Computed values

Formula  Space group  Method  Remark  Result  experiment
Ti$_2$VIr  No. 225  DFT-r2SCAN  -  energy above the convex hull 0.0 meV atom⁻¹; cohesive energy per atom 5.96 eV atom⁻¹; density of states at the Fermi level 0.73 per eV per atom; band value of the electronic specific heat coefficient 6.88 mJ/(mol K²); volumetric mass density 9.39 g/cc; E$_{form}$ (SOC) -0.670 eV atom⁻¹  -
Pd4PtCu7  P-3m1  DFT-r2SCAN  -  energy above the convex hull 56 meV atom⁻¹; cohesive energy per atom 4.19 eV atom⁻¹; density of states at the Fermi level 0.42 per eV per atom; band value of the electronic specific heat coefficient 12.0 mJ/(mol K²); volumetric mass density 11.23 g/cc; E$_{form}$ (SOC) -0.078 eV atom⁻¹  -
CaCu3Mn3RuO12  R-3  r²SCAN+U  -  energy above the convex hull 13 meV atom⁻¹; density of states at the Fermi level 0.16 per eV per atom; band value of the electronic specific heat coefficient 7.6 mJ/(mol K²); volumetric mass density 5.90 g/cc  -
Ba2Sr7  P-31m  DFT-r2SCAN  -  energy above the convex hull 7 meV atom⁻¹; cohesive energy per atom 1.85 eV atom⁻¹; density of states at the Fermi level 1.01 per eV per atom; band value of the electronic specific heat coefficient 21.42 mJ/(mol K²); volumetric mass density 2.77 g/cc  -
In$_5$P$_3$As$_2$  No. 44  DFT-r2SCAN  -  frequency of the lowest Γ-point optical mode (negative values denote imaginary frequencies) 49.46 cm-1; isotropically averaged linear thermal expansion coefficient (TEC) at 300 K 4.552 ×10⁻⁶ K⁻¹; Grüneisen parameter at 300 K 0.611; constant-pressure heat capacity at 300 K 231.1 J/(mol K); entropy at 298.15 K 346.3 J/(mol K)  -
amorphous Cu58Si28P14  -  DFT-r2SCAN  a learned potential made the glass  vibrational entropy at 300 K 3.79 k_B per atom; E$_{ZPE}$ 37.3 meV atom⁻¹  -
W3Ir  Pm-3n  DFT-PBEsol  -  frequency of the lowest Γ-point optical mode (negative values denote imaginary frequencies) 88.50 cm-1; isotropically averaged linear thermal expansion coefficient (TEC) at 300 K 6.263 ×10⁻⁶ K⁻¹; Grüneisen parameter at 300 K 2.395; constant-pressure heat capacity at 300 K 100.04 J/(mol K); entropy at 298.15 K 156.24 J/(mol K)  -
DyCuNiGe$_2$  No. 119  PBEsol+DMFT  -  γ$_{el}$ 4.825 mJ/(mol K²)  -
ZrAuIn  No. 216  DFT-r2SCAN  -  frequency of the lowest Γ-point optical mode (negative values denote imaginary frequencies) 153.9 cm-1; isotropically averaged linear thermal expansion coefficient (TEC) at 300 K 8.343 ×10⁻⁶ K⁻¹; Grüneisen parameter at 300 K 1.688; constant-pressure heat capacity at 300 K 72.84 J/(mol K); entropy at 298.15 K 112.74 J/(mol K)  -
strontium peroxide (SrO2)  No. 139  PET-MAD, harmonic, at constant volume, on a structure that the potential relaxed and DFT didn't  -  constant-volume heat capacity C$_V$ at 298 K (MLIP, harmonic approximation) 63.9 J/(mol K)  heat capacity = 16.5 cal/(mol K) (298.15 K)
CaHgF$_4$  No. 123  DFT-r2SCAN  -  isotropically averaged linear thermal expansion coefficient (TEC) at 300 K 17.29 ×10⁻⁶ K⁻¹; Grüneisen parameter at 300 K 1.913; constant-pressure heat capacity at 300 K 138.24 J/(mol K); entropy at 298.15 K 164.04 J/(mol K)  -
CrMn$_4$Co$_{10}$Ga$_5$  No. 166  DFT-r2SCAN  -  energy above the convex hull 16 meV atom⁻¹; cohesive energy per atom 4.08 eV atom⁻¹; density of states at the Fermi level 0.50 per eV per atom; band value of the electronic specific heat coefficient 23.4 mJ/(mol K²); volumetric mass density 8.72 g/cc  -
LaNiGe2Si  I4mm  DFT-r2SCAN  -  energy above the convex hull 42 meV atom⁻¹; cohesive energy per atom 4.84 eV atom⁻¹; density of states at the Fermi level 0.22 per eV per atom; band value of the electronic specific heat coefficient 2.60 mJ/(mol K²); volumetric mass density 6.79 g/cc  -
tricadmium silicate (Cd3SiO5)  No. 129  DFT-r2SCAN  -  C$_v$(50 K) 42.3 J/(mol K); C$_v$(100 K) 89.1 J/(mol K); C$_v$(200 K) 144.0 J/(mol K); C$_v$(298 K) 172.8 J/(mol K); C$_v$(600 K) 206.1 J/(mol K); C$_v$(1000 K) 216.9 J/(mol K)  -
Ba$_2$Ir$_7$O$_{18}$  No. 2  DFT-r2SCAN  -  energy above the convex hull 0.0 meV atom⁻¹; cohesive energy per atom 5.17 eV atom⁻¹; density of states at the Fermi level 0.35 per eV per atom; band value of the electronic specific heat coefficient 22.1 mJ/(mol K²); volumetric mass density 9.67 g/cc; E$_{form}$ (SOC) -1.306 eV atom⁻¹  -
La$_5$Sn$_3$N  No. 193  DFT-r2SCAN  -  energy above the convex hull 8 meV atom⁻¹; cohesive energy per atom 4.86 eV atom⁻¹; density of states at the Fermi level 0.24 per eV per atom; band value of the electronic specific heat coefficient 5.13 mJ/(mol K²); volumetric mass density 6.61 g/cc; E$_{form}$ (SOC) -1.065 eV atom⁻¹  -
LaPd$_2$Zn$_9$  No. 141  DFT-r2SCAN  -  energy above the convex hull 0.0 meV atom⁻¹; cohesive energy per atom 2.54 eV atom⁻¹; density of states at the Fermi level 0.46 per eV per atom; band value of the electronic specific heat coefficient 13.0 mJ/(mol K²); volumetric mass density 8.12 g/cc  -
cotunnite-type SrH2  Pnma  r²SCAN+rVV10, harmonic  -  upper-to-lower edge frequency ratio of the lowest phonon band gap (r2SCAN, 1 if no gap) 3.21; r2SCAN-calculated energy of zero-point motion 108.7 meV atom⁻¹; phonon entropy at 298 K calculated with r2SCAN 46.8 J/(mol K)  standard entropy = 52 J/(mol K) (orthorhombic)
monoclinic barium carbonate (BaCO3)  No. 11  DFT-r2SCAN  -  C$_v$(50 K) 25.0 J/(mol K); C$_v$(100 K) 52.0 J/(mol K); C$_v$(200 K) 71.5 J/(mol K); C$_v$(298 K) 83.0 J/(mol K); C$_v$(600 K) 104.5 J/(mol K); C$_v$(1000 K) 115.5 J/(mol K)  BaCO3 (Pnma): heat capacity = 85.35 J/(mol K) (298 K)
delta-TaNi$_3$  -  DFT-r2SCAN  -  C$_v$(50 K) 19.2 J/(mol K); C$_v$(100 K) 56.4 J/(mol K); C$_v$(200 K) 85.2 J/(mol K); C$_v$(298 K) 92.8 J/(mol K); C$_v$(600 K) 98.0 J/(mol K); C$_v$(1000 K) 99.2 J/(mol K)  -
Y$_5$SiBi$_4$  No. 87  r²SCAN+rVV10  -  energy above the convex hull 86 meV atom⁻¹; cohesive energy per atom 4.68 eV atom⁻¹; density of states at the Fermi level 0.26 per eV per atom; band value of the electronic specific heat coefficient 6.2 mJ/(mol K²); volumetric mass density 7.28 g/cc; E$_{form}$ (SOC) -1.013 eV atom⁻¹  -
Co7Ir  Fm-3m  DFT-r2SCAN  -  C$_v$(50 K) 34.4 J/(mol K); C$_v$(100 K) 110.4 J/(mol K); C$_v$(200 K) 168.8 J/(mol K); C$_v$(298 K) 184.8 J/(mol K); C$_v$(600 K) 196.0 J/(mol K); C$_v$(1000 K) 198.4 J/(mol K)  -
Hf$_2$TiN$_2$  No. 160  PBEsol+DMFT  -  γ$_{el}$ 6.570 mJ/(mol K²)  -
magnesium metasilicate post-perovskite (MgSiO3)  -  DFT-PBEsol  -  frequency of the lowest Γ-point optical mode (negative values denote imaginary frequencies) 208.8 cm-1; isotropically averaged linear thermal expansion coefficient (TEC) at 300 K 8.592 ×10⁻⁶ K⁻¹; Grüneisen parameter at 300 K 1.649; constant-pressure heat capacity at 300 K 82.65 J/(mol K); entropy at 298.15 K 57.80 J/(mol K)  MgSiO3 (Pbca): Grüneisen parameter = 1.05 (single crystal, 295 K); MgSiO3 (enstatite, Pbca): standard entropy = 67.86 J/(mol K) (298 K); MgSiO3 (orthorhombic enstatite, Pbca): heat capacity = 82.1 J/(mol K) (300 K); MgSiO3 (phase not stated): linear thermal expansion coefficient = 7.8 10⁻⁶/K (ceramic)
AgAlSiS$_4$  No. 82  DFT-PBEsol  -  frequency of the lowest Γ-point optical mode (negative values denote imaginary frequencies) 67.35 cm-1; ⟨ε$_∞$⟩ 6.061; isotropically averaged linear thermal expansion coefficient (TEC) at 300 K 9.010 ×10⁻⁶ K⁻¹; Grüneisen parameter at 300 K 0.670; constant-pressure heat capacity at 300 K 150.01 J/(mol K); entropy at 298.15 K 192.08 J/(mol K)  -
Y$_2$Zr  No. 139  DFT-r2SCAN  -  energy above the convex hull 130 meV atom⁻¹; cohesive energy per atom 4.51 eV atom⁻¹; density of states at the Fermi level 1.01 per eV per atom; band value of the electronic specific heat coefficient 7.11 mJ/(mol K²); volumetric mass density 5.00 g/cc  -
La$_2$PtSi$_2$  No. 12  DFT-r2SCAN  -  energy above the convex hull 70 meV atom⁻¹; cohesive energy per atom 5.59 eV atom⁻¹; density of states at the Fermi level 0.59 per eV per atom; band value of the electronic specific heat coefficient 6.95 mJ/(mol K²); volumetric mass density 7.55 g/cc; E$_{form}$ (SOC) -1.009 eV atom⁻¹  -
NbCuZn  I4mm  DFT-r2SCAN  -  energy above the convex hull 59 meV atom⁻¹; cohesive energy per atom 4.00 eV atom⁻¹; density of states at the Fermi level 0.50 per eV per atom; band value of the electronic specific heat coefficient 3.51 mJ/(mol K²); volumetric mass density 8.55 g/cc  -
La$_2$Rh$_3$Au  No. 166  DFT-r2SCAN  -  energy above the convex hull 47 meV atom⁻¹; cohesive energy per atom 5.32 eV atom⁻¹; density of states at the Fermi level 0.65 per eV per atom; band value of the electronic specific heat coefficient 9.18 mJ/(mol K²); volumetric mass density 11.16 g/cc; E$_{form}$ (SOC) -0.736 eV atom⁻¹  -
fcc platinum (Pt)  -  DFT-PBEsol  -  isotropically averaged linear thermal expansion coefficient (TEC) at 300 K 8.299 ×10⁻⁶ K⁻¹; Grüneisen parameter at 300 K 2.578; constant-pressure heat capacity at 300 K 25.79 J/(mol K); entropy at 298.15 K 40.91 J/(mol K)  linear thermal expansion coefficient = 8.82 10⁻⁶/K (fcc), Grüneisen parameter = 2.63 (at normal volume (V/V0 = 1)), heat capacity = 25.4 J/(mol K) (fcc), standard entropy = 10 cal/(mol K) (fcc)
niobium arsenide (NbAs)  No. 109  DFT-r2SCAN  -  specific heat (300 K) 0.277 kJ/(kg K); molar electronic heat capacity C$_e$ 0.2 J/(mol K)  -
Ta$_2$Ru  No. 139  DFT-PBEsol  -  frequency of the lowest Γ-point optical mode (negative values denote imaginary frequencies) 146.8 cm-1; isotropically averaged linear thermal expansion coefficient (TEC) at 300 K 6.182 ×10⁻⁶ K⁻¹; Grüneisen parameter at 300 K 1.893; constant-pressure heat capacity at 300 K 74.16 J/(mol K); entropy at 298.15 K 109.11 J/(mol K)  -